HSE06 predicts that Pt₄Na₃K₅As₈ in Amm2 has a computed band gap of 0.0 eV.
r2SCAN gives Pt₂LuLa in Cmcm a cell volume per atom of 22 Å³ per atom.
r2SCAN predicts that Ta2VC2 in R3m has a mass per unit volume of 12.19 g/cm³, an E_coh per atom of 7.80 eV per atom and a DOS at EF of 0.372 per eV per atom.
rev-vdW-DF2 gives TlLuHgSe3 in Cmcm a cell volume per atom of 27 Å³ per atom.
r²SCAN+U+rVV10 predicts that ScFeSrO₄ in C2/m has a mass per unit volume of 5.02 g/cm³.
an independent-particle absorption spectrum (r²SCAN+rVV10, shifted to G0W0's gap) predicts that AlOI in Pca2₁ (gap: G0W0, wavelength: 230, thickness: 500) has a computed absorption onset offset E_onset − Eg of 0.33 eV, a spread in the absorption edge across light polarizations of 0.80 eV, an absorption coefficient at 230 nm of 2.57 per μm, a theoretical maximum solar cell efficiency for a film 500 nm thick of 0.0 %, a refractive index at 230 nm of 2.09 and a birefringence value (Δn) at λ = 230 nm of 0.342.
r2SCAN gives rock salt BiY in Fm3̄m an E_f of -1.1 eV per atom. Measurements on it find a formation enthalpy of -44 kcal/mol, or -0.954 eV/atom (NaCl type).
PBE predicts that ZnCo₆MnH₂ in Fm3̄m has a mass per unit volume of 8.45 g/cm³, an energy relative to competing phases of 74 meV/atom, an E_coh per atom of 3.91 eV per atom and a DOS at EF of 1.18 per eV per atom.
r²SCAN+rVV10 predicts that Si₂H₆ClF in Pc has a magnetization M of 0.0 μB/atom.
LDA predicts that TiP-type ZrAs (-1% biaxial strain parallel to (0001)) has a cell volume per atom of 19 Å³ per atom. When unstrained ZrAs (P63/mmc) is measured, the volume is 20.16 Å³/atom (diffraction).
derived from perturbation theory for the dielectric response (r²SCAN) gives ZrNBr in I4̄m2 a refractive index for light polarised along the slowest principal axis of 2.42 and a largest principal component of the Born dynamical charge on zirconium of 6.84 e.
PBEsol predicts that Bi₂K in Fd3̄m has an ω_log of 6.1 meV, an intrinsic London penetration depth of 42 nm, a ξ0 (clean limit) of 275 nm, a relative spread of the superconducting gap Δk across the Fermi surface of 44 % and an electron–phonon coupling constant times mean square phonon energy of 38 meV².
Stillinger-Weber (force field) predicts that wurtzite CdTe in P63mc has a cell volume per atom of 34 Å³ per atom. Experimentally, CdTe (F-43m) has a volume of 34.01 Å³/atom (diffraction).
r²SCAN, of the electrons alone, at long wavelengths gives Nb₈Li₃Na₅O₂₄ in R3 a refractive index (RI) of 2.181 and a birefringence magnitude of 0.079.
r2SCAN predicts that Fe₂RbAs₂ in I4/mmm has a highest magnetic moment on any atom of 2.96 μ_B and a μ_0M_s of 0.00 T.
r2SCAN gives SnPbCs₂ in Pmmn an E_f of -0.4 eV per atom.
HSE06@PBE predicts that hexagonal diamond Si in P63/mmc has a computed band gap of 1.0 eV. As measured, Si (P63/mmc) has a band gap of 1.2 eV (4-layer polytype, optical transmission).
PBE+U predicts that Fe₂SiO₄F in C2/c has an E_f of -2.3 eV per atom.
PET-OMat-S (machine-learned potential) gives B2 ZnY in Pm3̄m (remark: without LO-TO splitting) a highest optical phonon frequency at Γ of 137 cm-1.
r2SCAN predicts that ScKBr₄ in C2/c has a cell volume per atom of 36 Å³ per atom.
r2SCAN gives GaNbGe in Cmcm a mass per unit volume of 8.00 g/cm³, an energy relative to competing phases of 13 meV/atom, an E_coh per atom of 4.74 eV per atom and a DOS at EF of 0.24 per eV per atom.
r2SCAN predicts that HfLiRbF₆ in Cmcm has a cell volume per atom of 15 Å³ per atom.
r2SCAN gives MgB₄ in Pnma a cell volume per atom of 9 Å³ per atom. Experimentally, it has a volume of 9.04 Å³/atom (diffraction).
MACE-MPA-0 (machine-learned potential) predicts that Zr₂NbHfO₈ in I4̄2m has a cell volume per atom of 11 Å³ per atom.